| Formula | Space group | System | Method | Remark | Result | measured |
|---|---|---|---|---|---|---|
| TiTcO4 | P2/c | - | r²SCAN+U | - | formation energy per atom -2.50 eV per atom | - |
| In3Al3PAs5 | P3m1 | Fe substituting for Al (site 2 of 3), 1 in 9 | MACE-MPA-0 (machine-learned potential) | - | substitution energy E_sub 1.93 eV | - |
| Cr3Si-type V3Au | - | - | GGA-PBEsol | - | formation energy per atom -0.09 eV per atom | - |
| BAs grown at 900 °C (anion share 1) with Be at a doping level of 10^18.55 cm⁻³ | - | - | r²SCAN | in holes, at the solubility limit | doping limit in cm⁻³ (log10) 19.52 | - |
| BiMnTe2I | P3m1 | - | r²SCAN+rVV10 | - | me* 0.35 m0 | - |
| PdSe2Br6 | C2/m | - | rev-vdW-DF2 | - | volume per atom 32.7 Å³ per atom | - |
| AgAl3 | P4/mmm | - | DFT-LDA | doubtful | Fermi velocity averaged over the Fermi surface 9.565 10⁵ m/s | - |
| AcBiFe2O6 | Pmc2_1 | - | r²SCAN+rVV10 | - | max. atomic moment 3.72 μ_B; μ0M 0.00 T; magnetic energy difference ΔE = E_other − EFM (lowest-energy other order) -315 meV per magnetic atom | - |
| Y2O3 | R-3c | - | r²SCAN | - | volumetric mass density 5.15 g/cc; decomposition energy (negative if stable) 50 meV/atom; energy of cohesion 7.17 eV per atom | Y2O3 (cubic, Ia-3): density = 5.03 g/cm³ (theoretical density), cohesive energy = 7.2726 eV per atom (0 K) |
| RbCoBr3 | I4/mcm | - | r²SCAN+rVV10 | - | max. atomic moment 2.54 μ_B; μ0M 0.00 T | RbCoBr3 (phase not stated): ordered moment = 3.4 μB (for Co) |
| RbAu | Pnma | - | r²SCAN+rVV10 | - | formation energy per atom -0.26 eV per atom | - |
| Chevrel-phase YMo6Se8 | - | - | r²SCAN, from the optical spectrum | - | conduction-electron plasma energy 1.25 eV | - |
| rock-salt SrS | - | +4.5% [001]/[110] shear strain | r²SCANh | - | computed minimum direct band gap 3.840 eV | unstrained SrS (NaCl structure, Fm-3m): smallest direct gap = 4.83 eV (2 K, at X) |
| TlCdF3 | Pm-3m | - | r²SCAN | - | computed band gap Eg 4.29 eV | - |
| Zn3NSb | Pm-3m | - | GGA-PBEsol | - | lowest optical-branch frequency at the BZ center (negative for an imaginary mode) -46.27 1/cm | - |
| LiSiN | P63mc | - | r²SCAN+rVV10 | - | magnetic moment per atom 0.00 μB/atom | - |
| TaW2C | I4/mmm | - | r²SCAN, from the Fermi surface | - | mean free-carrier plasma frequency ωpl 7.06 eV | - |
| Sn2Ge3Si3 | Cm | [001] axis strained uniaxially by -0.8% | r²SCAN+rVV10 | - | elastic strain energy 0.386 meV/atom; longitudinal stress in uniaxial tension (+) or compression (−) -0.720 GPa | - |
| BaSrTiSnO6 | F-43m | - | r²SCAN+rVV10 | - | volume per atom 12.9 Å³ per atom | - |
| Be5(SO4)3Cl4 | P-4 | - | HSE | - | formation energy per atom -1.77 eV per atom | - |
| AlZrCSi | P4/mmm | - | MACE-MPA-0 (machine-learned potential) | - | shear modulus (VRH average) 35.27 GPa; VRH Young's modulus 95.81 GPa; elastic stiffness coefficient c11 210.7 GPa; elastic stiffness coefficient c12 141.8 GPa; elastic stiffness coefficient c13 42.09 GPa; elastic stiffness coefficient c33 175.3 GPa | - |
| Li6Hg | R-3 | - | r²SCAN | - | volumetric mass density 3.13 g/cc; decomposition energy (negative if stable) 2 meV/atom; energy of cohesion 1.58 eV per atom; total DOS at the Fermi energy 0.41 per eV per atom | - |
| HgTl2Te | I4/mcm | without spin polarization | r²SCAN | - | volumetric mass density 9.21 g/cc; energy of cohesion 1.94 eV per atom; total DOS at the Fermi energy 0.032 per eV per atom | - |
| CaNi2C | P6_422 | double counting: fixed, kelvin: 600 | PBEsol+DMFT at 600 K with a fixed double counting | - | magnetic-ion character at the poorer band edge in DMFT, set to 0 if gapless or if a wide band determines the gap 0.0 % | - |
| La2O2Se | P-3m1 | - | GGA-PBEsol | doubtful | me* 0.85 m0 | - |
| CdHgSTe | R3m | - | Stillinger-Weber (force field) | - | shear modulus (VRH average) 20.70 GPa; VRH Young's modulus 54.71 GPa; elastic stiffness coefficient c11 79.91 GPa; elastic stiffness coefficient c12 38.36 GPa; elastic stiffness coefficient c13 34.35 GPa; elastic stiffness coefficient c33 85.63 GPa | - |
| Pb2Bi4Sb2Te11 | R-3m | - | HSE | - | computed smallest direct gap 0.86 eV | - |
| CuBS2 | C222 | - | r²SCANh | - | formation energy per atom -0.45 eV per atom | - |
| CsAu | Pm-3m | - | HSE | - | computed smallest direct gap 1.63 eV | - |
| AlCu | P4/mmm | - | PET-MAD-S 1.6 (machine-learned potential) | doubtful: it relaxed to a cell whose proportions differ from the given one's by over 8% | volume per atom 12.9 Å³ per atom | AlCu (C2/m): volume = 14.03 Å³/atom (diffraction) |
| AlPO4 | Cmcm | - | r²SCAN | - | volumetric mass density 3.49 g/cc; decomposition energy (negative if stable) 55 meV/atom; energy of cohesion 5.86 eV per atom | AlPO4 (trigonal, P3121): density = 2.56 g/cm³ (single crystal, 298 K) |
| rock-salt HfN | Fm-3m | - | r²SCAN | - | bulk resistivity at room temperature 15.7 μΩ·cm | resistivity = 32 μΩ cm (NaCl type) |